| formula | symmetry | system | functional | result | experimental value |
|---|---|---|---|---|---|
| InSb-I | - | uniaxial strain ∥ [110]: +2% | HISS | volume 34.7 Å³/atom | unstrained InSb (F-43m): volume 34.12 Å³/atom (diffraction) |
| C18H16N14O2Zn | #2 | - | r²SCAN+rVV10 | electron density of states mass 4.8 m_e; effective density of conduction states at 300 K 2.6e+20 per cm³; distance to the next conduction band 0.23 eV; hole mass 5.1 m_e; hole density of states mass 9.1 m_e; effective density of valence states at 300 K 6.9e+20 per cm³ | - |
| Mg2HgCdS4 | #121 | valence-band holes | r²SCAN + spin-orbit coupling | Seebeck coefficient at 900 K (doping 1e+18 per cm³) 772 μV/K; Seebeck coefficient at 900 K (doping 1e+19 per cm³) 574 μV/K; Seebeck coefficient at 900 K (doping 1e+20 per cm³) 377 μV/K; Seebeck coefficient at 900 K (doping 1e+21 per cm³) 193 μV/K | - |
| SrMgSn2Cl8 | P2/m | - | r²SCAN+rVV10 shifted to the HSE06 gap | onset of direct absorption at 1 per μm 4.19 eV; calculated onset above band gap 0.37 eV; onset of direct absorption at 10 per μm 4.38 eV; direct absorption at 589 nm 0.00 per μm; efficiency of an ideal solar cell 0.5 μm thick by direct absorption 0.0 % | - |
| CsCrSnCl6 | #149 | - | r²SCAN + spin-orbit coupling | magnetic anisotropy constant -0.0078 MJ/m³; magnetic anisotropy energy -0.015 meV per magnetic atom | - |
| Sr2RhTaO6 | I4/m | interstitial H | r²SCAN with HSE06 band edges | zero phonon line (hole capture at charge 0) 2.45 eV; relaxation energy (hole capture at charge 0) 0.85 eV; mean phonon energy (hole capture at charge 0) 72 meV; lower bound on the Huang Rhys factor (hole capture at charge 0) 11.8; classical barrier to nonradiative capture (hole capture at charge 0) 0.75 eV; emission peak if radiative (hole capture at charge 0) 1.59 eV | - |
| BaCo2V2O8 | #148 | - | r²SCAN+U | bulk modulus 75 GPa | - |
| Nb6NiRu | #200 | - | r2SCAN | volume 16.7 Å³/atom | - |
| Li2NbO2N | #15 | - | r²SCAN shifted to the HSE06 gap | calculated onset above band gap 0.04 eV; onset of direct absorption at 10 per μm 2.67 eV; direct absorption at 589 nm 0.00 per μm; efficiency of an ideal solar cell 0.5 μm thick by direct absorption 17.4 % | - |
| YMg14Cu | #38 | - | r2SCAN | plasma frequency 3.99 eV; rms Fermi velocity 5.56 ×10⁵ m/s; resistivity times mean free path 18.8 ×10⁻¹⁶ Ω m²; lowest plasma frequency 2.92 eV; highest plasma frequency 4.59 eV; resistivity times mean free path along best axis 14.9 ×10⁻¹⁶ Ω m² | - |
| Mo6GaSb | #200 | - | mBEEF | volume 15.5 Å³/atom | - |
| Mg6CdZnO8 | P4/mmm | - | r2SCAN | formation energy -2.51 eV/atom | - |
| Sr2Cu4GeAs3 | P-4m2 | - | r2SCAN | electrons per atom (filled shells, Cu 3d) 9.7; band centre from the Fermi level (filled shells, Cu 3d) -3.13 eV; electrons per atom (filled shells, Ge 4s) 1.7; band centre from the Fermi level (filled shells, Ge 4s) -8.19 eV; electrons per atom (filled shells, Ge 4p) 3.1; band centre from the Fermi level (filled shells, Ge 4p) -3.18 eV | - |
| BaSrMgTeO6 | #216 | - | r²SCAN+U, scaled to measurement | energy of Mn²⁺'s emission from r2SCAN+U 2.14 eV | - |
| Hf2Pd2InBi | #122 | - | r2SCAN | shear modulus 54.4 GPa; Young's modulus 142 GPa; Poisson ratio 0.31; density 11.4 g/cm³; hydrostatic bulk modulus 123 GPa; universal anisotropy index 0.13 | - |
| Hg2ReO5(OH) | #8 | - | HSE06 | calculated least direct gap 3.87 eV; calculated band gap with spin-orbit coupling 3.76 eV; calculated least direct gap with spin-orbit coupling 3.84 eV | - |